1. C₁₂H₉ClN₄OS (space group P1̄): r2SCAN+rVV10 elastic tensor component C45 0.9 GPa, elastic tensor component C46 5.1 GPa, elastic tensor component C56 -1.0 GPa
2. NbSe₃ (space group Cmcm): rev-vdW-DF2 net magnetization 0.00 μB/atom
3. Sc₃Y₂GaN₆ (space group P3m1), at the lattice parameters of Sc₃In₂GaN₆: r2SCAN mean nearest-neighbor separation 2.058 Å, average Y-site bond length (4 nearest neighbors) 2.185 Å
4. melt-quenched amorphous Al₂O₃-La₂O₃-TiO₂ (24.6 mol% TiO₂ and 21.9 mol% La₂O₃, balance Al₂O₃): r2SCAN+rVV10 (remark: a learned potential made the glass) specific mass 4.26 g/cm3
5. In0.6875Al0.3125P/In0.875Al0.125P on In0.875Al0.125P(001): HSE06 with spin–orbit coupling conduction band offset (In₀.₈₇₅Al₀.₁₂₅P relative to In₀.₆₈₇₅Al₀.₃₁₂₅P) -0.254 eV, valence band offset (In₀.₆₈₇₅Al₀.₃₁₂₅P relative to In₀.₈₇₅Al₀.₁₂₅P) -0.027 eV, calculated energy gap of In₀.₆₈₇₅Al₀.₃₁₂₅P 1.948 eV, calculated energy gap of In₀.₈₇₅Al₀.₁₂₅P 1.667 eV
6. NaCo2Mo2O10H3 (space group C2/m): r2SCAN+U cell volume per atom 11.2 Å³/atom
7. TlZnAsO₄ (space group P2₁): HSE06 cell volume per atom 16.7 Å³/atom
8. Li₂WSiN₄ (space group I4̄): r2SCAN E_hull 29 meV atom⁻¹, cohesive energy per atom 5.32 eV/atom, volumetric mass density 5.14 g/cm3, heat of formation with spin-orbit effects included -0.946 eV/atom
9. KAsP₂S₆ (space group P2₁): r2SCAN+rVV10 effective mass of electrons along the crystallographic b axis 1.0 m0, m_e* (⊥ bc) 4.4 m0, electron effective mass m_e* along the c direction 35 m0
10. CaAl3 (space group P63/mmc): r2SCAN PDOS(E_F) of calcium 3d orbitals per eV per atom of Ca 0.38, PDOS(E_F) of aluminum 3p orbitals per eV per atom of Al 0.30
11. YMn₂Si₂ (space group I4/mmm), gallium substitutional on silicon (GaSi), 25% Ga doping: AM05 near-Fermi-level density of states (DOS, window half-width ≈ 0.4 eV) 0.696 states/eV per atom, spin polarization near the Fermi level -14.73 %, net spin magnetisation per cell 7.519 Bohr magnetons, largest atomic spin magnetic moment 1.967 Bohr magnetons
12. BeTe (space group R-3m), at 300 K: r2SCAN+rVV10 lattice thermal conductivity κ_L 21 W/(m K), κ_L (isotopically pure) 22 W/(m K), lattice thermal conductivity including grain-boundary scattering (100 nm grains) 10 W/(m K), thermal diffusivity due to phonons 14 mm²/s, isochoric heat capacity Cv 1.50 MJ/(m³ K), heat-capacity-weighted anharmonic linewidth-to-frequency ratio in percent 1.2
13. ScAlCO (space group R3̄m), p-type carriers: r2SCAN with spin–orbit coupling (remark: The undoped crystal's own electrons and holes change the coefficient by 10 μV/K or more up to 10¹⁸ per cm³ at 600 K and up to 10¹⁹ at 900 K, and the second set's often at heavier doping and lower temperature too. Those values hang on the gap, and on giving electrons and holes the same relaxation time. r2SCAN usually makes a gap too narrow. HSE06 gives these bands a gap of 1.18 eV) S (600 K, doping 1e+18 cm⁻³) 460 uV/K, S (600 K, doping 1e+19 cm⁻³) 410 uV/K, S (600 K, doping 1e+20 cm⁻³) 214 uV/K, S (600 K, doping 1e+21 cm⁻³) 46 uV/K
14. Rb₃La₂PuTe₆ (space group C2/m): r2SCAN+rVV10 E_hull 0.0 meV atom⁻¹, cohesive energy per atom 4.12 eV/atom, volumetric mass density 5.36 g/cm3, heat of formation with spin-orbit effects included -1.634 eV/atom
15. Pt₃O₈ (space group R3̄), +2% (0001) biaxial strain, out-of-plane dimension fixed: PET-OMAD-S (machine-learned potential) energy difference ΔE with respect to the unstrained lattice 7.876 meV atom⁻¹, average in-plane stress (tensile positive) 5.529 GPa
16. CsNpVCl6 (space group P312): r2SCAN+U cell volume per atom 35.2 Å³/atom
17. WSSe (space group R3m), +1.5% (0001) biaxial strain, out-of-plane dimension fixed: HSE06+D3(BJ) calculated bandgap energy 1.26 eV; vs expt.: WSSe (R3m): optical gap = 1.77 eV (film, 1 layer, 295 K, micro-photoluminescence peak)
18. CoNiAgIr (space group Pmm2), -0.5% [010] uniaxial strain: r2SCAN (remark: without LO-TO splitting) highest Γ-point phonon frequency 248 cm⁻¹
19. MgIn on ZnO(000-1): r2SCAN with HSE06 band edges (remark: this method failed its lab check) E_c − E_F at the interface 0.16 eV, E_F − E_v at the interface 2.34 eV
20. Pd₄S (space group P4̄2₁c), +2% [110] uniaxial strain: PBEsol cell volume per atom 14.5 Å³/atom
21. V₃Zn₂ (space group I4/mmm): r2SCAN G 45 GPa
22. InAlP2 (space group I-42d), interstitial Al, in the growth that favours it most: r2SCAN with HSE06 band edges (remark: further charges may be stable) E_f(q = +3, E_F = E_VBM) 0.07 eV, E_f(q = +2, E_F = E_VBM) 1.12 eV, E_f(q = +1, E_F = E_VBM) 2.63 eV, E_f(q = 0, E_F = E_VBM) 4.94 eV
23. NbCoRhIr (space group Pmmm): r2SCAN PDOS(E_F) of niobium 4d orbitals per eV per atom of Nb 0.42, PDOS(E_F) of cobalt 3d orbitals per eV per atom of Co 0.64, PDOS(E_F) of rhodium 4d orbitals per eV per atom of Rh 0.38, PDOS(E_F) of iridium 5d orbitals per eV per atom of Ir 0.41
24. WMoCr₂ (space group Fm3̄m): r2SCAN μ_0M_s 0.061 T, spin polarization P at the Fermi energy -20 %
25. BaPtPb3 (space group I4mm): r2SCAN E_form -0.58 eV/atom
26. ilmenite NaSbO3 (space group R-3): r2SCAN sodium phonon band centre 196 cm⁻¹, antimony phonon band centre 238 cm⁻¹, oxygen phonon band centre 465 cm⁻¹
27. Rb₇NaGe₆Si₂ (space group Pa3̄): HSE06 calculated bandgap energy 2.00 eV
28. Cu₂MgTiS₄ (space group I4̄2m), aluminum substitutional on magnesium (AlMg), in the growth limit that most favours this defect: r2SCAN with HSE06 band edges (remark: further charges may be stable) E_f(q = +1, E_F = E_VBM) -0.49 eV, E_f(q = 0, E_F = E_VBM) 1.11 eV
29. AgSbF7 (space group Pnma): HSE06 maximum absolute local magnetic moment on Ag (atomic-sphere integration) 0.59 Bohr magnetons
30. TaNbWMo (space group P4/nmm): HSE12s near-Fermi-level density of states (DOS, window half-width ≈ 0.4 eV) 0.656 states/eV per atom
31. PdTe₂ on top of 6H-SiC(0001): r2SCAN interfacial energy 1.18 J/m^2
32. MgHg3O4 (space group P-43m): HSE06 E_form -0.74 eV/atom